Simulation summary

- orthorhombic TiMnAl (Amm2): r2SCAN (remark: metallic, and in good metals electrons carry most of the heat) B/G 1.14, longitudinal elastic wave velocity (vl) 6.65 km s⁻¹, transverse sound velocity 4.22 km s⁻¹, average speed of sound 4.65 km s⁻¹, Debye temperature (ΘD) 559 K, minimum lattice thermal conductivity 1.4 W/m-K
- Mg2PdO4 (Cmmm): M06-SX theoretical band gap Eg 4.12 eV
- TiSi2(010) [Cmcm] on top of ZrN(100) [Fm-3m]: r2SCAN+rVV10 smallest cross-interface atomic separation 2.83 angstrom
- rhombohedral ZnNi2WO6 (R3): r2SCAN+U shear modulus G 52.6 GPa, Young's modulus 138 GPa, Poisson's ratio (μ) 0.31, volumetric mass density 7.27 g/cm3, incompressibility K 122 GPa, elastic anisotropy (universal index) 1.5
- orthorhombic Mg2HgAs2 (Ibca): r2SCAN formation energy -0.44 eV atom⁻¹
- (011)-oriented triclinic CsKMo3O10 surface (P-1), O termination above O and CsO, from the bulk band edges: r2SCAN CBM depth below vacuum 3.54 eV
- monoclinic PdTe5 (C2/m), under biaxial strain of +1% in the (001) plane: r2SCAN DOS near EF (about ±0.2 eV) 0.132 states/eV per atom, strain energy 0.864 meV per atom, mean biaxial stress (tension positive) 0.500 GPa
- Gd2Fe3Si5 (P4/mnc): r2SCAN formation energy -0.53 eV atom⁻¹
- triclinic Li2InAlSeS3 (P1), under biaxial strain of +1.6% in the (001) plane: PBEsol lowest optical phonon frequency at Γ (imaginary shown as negative) 84.16 cm-1
- EuZn2 (Imma): r2SCAN single-crystal elastic constant C44 18.2 GPa, single-crystal elastic constant C55 21.4 GPa, single-crystal elastic constant C66 10.2 GPa
- rhombohedral YHfN2 (R-3m): r2SCAN real relative permittivity (n² − k²) at 633 nm -5.3, ε2 at 633 nm 1.1
- orthorhombic Ba3Au4Sn4 (Immm): Eliashberg theory (on r2SCAN's linear response, with PBEsol's spin-orbit correction) γ (r2SCAN, with SOC correction if any) 26.71 mJ/(mol K²), r2SCAN superconducting critical temperature from the anisotropic Eliashberg equations with any spin–orbit coupling (SOC) correction applied 2.2 K, λ 0.71, superconducting Tc within the isotropic approximation to Eliashberg theory 1.8 K, r2SCAN pairing gap variation over the Fermi surface, with spin-orbit correction if any 56 %, clean-limit London penetration depth (r2SCAN, with any spin-orbit correction) 80 nm
- trigonal Ca3Cu2Zn2Sb4 (P-3m1), Li on the Zn site (LiZn), 1/6 substitution: SevenNet-l3i5 (machine-learned potential) substitution energy E_sub -0.82 eV
- (0001)-oriented hexagonal SnS2 surface (P6_3/mmc), S termination above Sn, from the bulk band edges: r2SCAN+rVV10 CBM depth below vacuum 5.36 eV [experiment: SnS2 (P-3m1): surface electron affinity = 4.24 eV]
- tetragonal Na2BaSiS4 (I-42m): PET-OMAD-S+D3(BJ) (machine-learned potential) lowest optical phonon frequency at Γ (imaginary shown as negative) 64.05 cm-1
- (10-10)-oriented hexagonal WNi2 surface (P6/mmm), film 3.5 angstroms in thickness: MEAM (force field) surface energy σ 2.25 J/m²
- cubic MgAu2In (Fm-3m): r2SCAN ε2^inter(0.5 eV) 27, ε2^inter(0.75 eV) 46, ε2^inter(1 eV) 32, ε2^inter(1.25 eV) 40, ε2^inter(1.5 eV) 39, ε2^inter(2 eV) 18
- tetragonal PrMgGe (I4/mmm): r2SCAN formation energy -0.72 eV atom⁻¹
- orthorhombic Ni3Pt (Imm2): HSE06 theoretical band gap Eg 0.00 eV
- hexagonal CaC6 (P6_3/mmc), spin-orbit: if heavy: linear response in r2SCAN λ 0.86 [experiment: CaC6 (R-3m): electron–phonon coupling constant = 0.71 (by McMillan's formula, McMillan formula)]
- Tl2NiPtO6 (C2/m): r2SCAN+U theoretical energy gap including spin-orbit interaction 0.00 eV
- monoclinic NaZnCl3 (C2/c): r2SCAN+rVV10 shifted to the HSE06 gap refractive index in the long-wavelength limit 1.65, electronic contribution to the dielectric constant 2.71, n at 589 nm 1.67, optical birefringence (λ → ∞) 0.011, optical birefringence at 589 nm 0.012, Abbe number Vd 45
- monoclinic La2Mo2Ge2C (C2/m): r2SCAN single-crystal elastic constant C11 220 GPa, single-crystal elastic constant C12 100 GPa, single-crystal elastic constant C13 44.8 GPa, single-crystal elastic constant C22 168 GPa, single-crystal elastic constant C23 75.1 GPa, single-crystal elastic constant C33 174 GPa
- rhombohedral RbK3(NO3)4 (R32): r2SCAN zz component of the Rb electric-field-gradient tensor in its principal axis system -2.14 ×10²¹ V/m², Rb-site field-gradient asymmetry parameter 0.00, magnitude of e²qQ/h at the Rb site 6.92 MHz, position of the highest-frequency peak in the rubidium NQR spectrum 3.46 MHz, zz component of the K electric-field-gradient tensor in its principal axis system -0.32 ×10²¹ V/m², K-site field-gradient asymmetry parameter 0.27